Cs2Mn(SO4)2·6H2O [P21/c] by r2SCAN+U → volume 12.0 Å³/atom
Ag2Ba5P [No. 15] by r²SCAN → volume 44.1 Å³/atom
rock-salt SnTe [Fm-3m] by rev-vdW-DF2 → volume 32.3 Å³/atom; vs experiment: volume 31.55 Å³/atom (diffraction)
sinoite (Si2N2O), (100) plane strained biaxially by +0.8% by r2SCAN+D3(BJ)-ATM → volume 11.9 Å³/atom; vs experiment: unstrained Si2N2O (Cmc21): volume 11.82 Å³/atom (diffraction)
CuPt4Ni4 [No. 139], (110) plane strained biaxially by -3% by MACE-MPA-0 (machine-learned potential) → volume 13.1 Å³/atom
Sn4ReTa3W4 [No. 38] by PBEsol → volume 19.1 Å³/atom
WSc2B6 [No. 191] by TM → volume 9.2 Å³/atom
TaWGeSi3 [P4mm], +1.6% biaxial strain in the (100) plane by HSE06 → volume 14.6 Å³/atom